DFT results

| Crystal | Symmetry | System | Theory | Remark | Result | measured |
|---|---|---|---|---|---|---|
| Sr₃Nd₂Al₂O₉ | No. 139 | - | r2SCAN+rVV10 | - | formation energy -3.42 eV per atom | - |
| Pb3Eu2Te5 | I4/mmm | - | r2SCAN+rVV10 | the magnetic order is undecided | largest atomic moment 6.89 μB; magnetisation 0.47 T; size of the spin polarisation at Fermi level 74 %; lead of parallel spins over the best other order 0.0 meV per magnetic atom | - |
| α-titanium trichloride | - | - | r2SCAN+rVV10 | - | density 2.73 g/cm³; energy above competing phases -80 meV/atom; cohesive energy 4.20 eV/atom | density 2.71 g/cm³ (α, X-ray diffraction); TiCl3 (phase not stated): cohesive energy 3.93 eV per atom (heats of formation) |
| CsCr5Te2Se6 | C2/m | - | PBE | - | volume 23.9 Å³ per atom | - |
| zinc-blende ZnO | - | (001)-plane biaxial strain: -1.2% | r2SCAN | - | calculated band gap 1.14 eV | unstrained ZnO (zinc blende, F-43m): band gap 3.27 eV |
| SrRuH₃ | No. 221 | - | r2SCAN | - | density 6.04 g/cm³; energy above competing phases 201 meV/atom; cohesive energy 3.45 eV/atom; states at Fermi level 0.26 per eV per atom | - |
| Lu (lutetium) | No. 194 | - | PET-OMAD-S (machine-learned potential) | - | volume 27.0 Å³ per atom | volume 29.50 Å³/atom (diffraction) |
| LiFeAl2 | P4/mmm | - | a calculation of the electrons' pair interaction (RPA screening on LDA's bands) | - | screened Coulomb repulsion μ 0.29 | - |
| CoCuAl₃ | No. 156 | - | EAM (force field) | - | bulk modulus 90 GPa | - |
| full-Heusler HfNi2Sn | Fm-3m | - | PBEsol | - | density of states within about 0.2 eV of the Fermi level 0.521 states/eV per atom; mean Fermi velocity 3.999 10⁵ m/s; shear modulus (Hill average) 55.26 GPa; Young's modulus (Hill average) 149.8 GPa; elastic constant C11 212.3 GPa; elastic constant C12 152.4 GPa | - |
| Rb₃AgCl₄ | No. 221 | - | LDA | - | shear modulus (Hill average) 10.69 GPa; Young's modulus (Hill average) 28.42 GPa; highest zone-centre vibration of the computed cell 189.2 cm⁻¹; Poisson's ratio (Hill average) 0.330; longitudinal speed of sound in a polycrystal 3.403 km/s; transverse speed of sound in a polycrystal 1.716 km/s | - |
| ilmenite-type ZnSiO3 | R-3 | - | DD-r2SCANH with spin-orbit coupling | - | excess of the least direct gap over the band gap by DD-r2SCANH 0.21 eV | - |